DFT results

NiHf3Sb7 (Pnma), (001)-oriented surface, top layer Sb, then HfNiSb, Sb and Sb by r2SCAN => γ_surf 0.95 J/m2
U2Ba2O7 (Imma) by r2SCAN+U => rms displacement u_rms of O along [100] at T = 298 K 0.096 Å, rms vibrational amplitude of O in the b direction at 298 K 0.108 Å, √⟨u_c²⟩ of O at 298 K 0.106 Å
C14H14N4O4 (P-1), +3% biaxial strain in the (001) plane by rVV10 => strain energy 0.705 meV per atom, avg. in-plane stress (+ = tension) 0.432 GPa
Ti4CdCu3O12 (Im-3) by PBEsol => volume per atom 10.0 Å³ per atom [experiment: volume 10.09 Å³/atom (diffraction)]
CaAlGeF (P4/nmm), at 300 K by r2SCAN => median phonon mean free path for heat conduction 10 nm, v_median of heat-carrying phonons 2.6 km s⁻¹, median relaxation time of heat-carrying phonons 4.4 ps
Gd10S19 (P42/n) by r2SCAN => average Bader volume per Gd atom 16.0 Å³, average Bader volume per S atom 23.6 Å³
Rh2MnTe4 (Fd-3m) by r2SCAN+rVV10 shifted to the HSE06 gap => long-wavelength index of refraction 4.11, optical permittivity ε_opt 16.9, index of refraction n for 589 nm light 4.77, direct-transition absorption onset at α = 1 × 10⁴ cm⁻¹ 1.18 eV, calculated absorption edge offset above E_g 0.49 eV, direct-transition absorption onset at α = 10 × 10⁴ cm⁻¹ 1.28 eV
FeNi2Pt6 (Fmmm) by r2SCAN => N(E_F) including spin-orbit coupling 0.61 per eV per atom, cohesive energy E_c including the spin-orbit interaction 5.16 eV/atom
SrLa2Cu2O6 (I4/mmm) by r2SCAN => formation enthalpy -2.53 eV/atom
Sn4MgN5 (Immm) by rev-vdW-DF2 => DOS near E_F (about ±0.2 eV) 0.160 states/eV per atom
Rh4LuB4 (I41/acd) by r2SCAN => formation enthalpy -0.61 eV/atom
AlCr6Ge (Pm-3) by r2SCAN => average Bader volume per Cr atom 12.8 Å³, average Bader volume per Al atom 10.7 Å³, average Bader volume per Ge atom 17.1 Å³